DFT results

With an independent-particle absorption spectrum (r2SCAN+rVV10, shifted to G0W0's gap), we obtain for KB3S5 in No. 1 (gap: G0W0, wavelength: 589, thickness: 500) a computed energy of the absorption threshold above the fundamental gap of 0.01 eV, a real part of the complex refractive index at 589 nm of 2.09 and a refractive-index anisotropy at 589 nm of 0.314.
With an independent-particle absorption spectrum (r2SCAN+rVV10, shifted to G0W0's gap), we obtain for Ga3AlSb4 in I-42m a computed energy of the absorption threshold above the fundamental gap of 0.11 eV, a refractive-index anisotropy at 589 nm of 0.006 and a real part of the complex refractive index at 589 nm of 4.55.
Calculations on HfMgN2 in No. 141 with an independent-particle absorption spectrum (r2SCAN, shifted to HSE06's gap) yield a computed energy of the absorption threshold above the fundamental gap of 1.19 eV, a refractive-index anisotropy at 589 nm of 0.063 and a real part of the complex refractive index at 589 nm of 2.78.
Calculations on Ba2LuSi2O2S4F3 in P4/mmm (gap: HSE06, wavelength: 589, thickness: 500) with an independent-particle absorption spectrum (r2SCAN, shifted to HSE06's gap) yield a computed energy of the absorption threshold above the fundamental gap of 0.87 eV, a real part of the complex refractive index at 589 nm of 1.86 and a refractive-index anisotropy at 589 nm of 0.019.
As measured, MgMoO4 (C2/m) has a refractive index of 1.83 (powder, at 589 nm, middle principal value, grain immersion in white light). With DFT (r2SCAN), we obtain for β-magnesium molybdate (gap: own, wavelength: 589, thickness: 500) a computed energy of the absorption threshold above the fundamental gap of 0.17 eV, a computed Kane parameter Ep for the transition across the lowest direct bandgap of 0.00 eV, a real part of the complex refractive index at 589 nm of 2.10 and a refractive-index anisotropy at 589 nm of 0.047.
With an independent-particle absorption spectrum (r2SCAN, shifted to HSE06's gap), we obtain for K4CdP2 in R-3m a computed energy of the absorption threshold above the fundamental gap of 0.67 eV.
Calculations on W3Sr5O14 in No. 9 (gap: HSE06, wavelength: 532, thickness: 500) with an independent-particle absorption spectrum (r2SCAN, shifted to HSE06's gap) yield a computed energy of the absorption threshold above the fundamental gap of 0.58 eV, a real part of the complex refractive index at 532 nm of 2.10 and a refractive-index anisotropy at 532 nm of 0.074.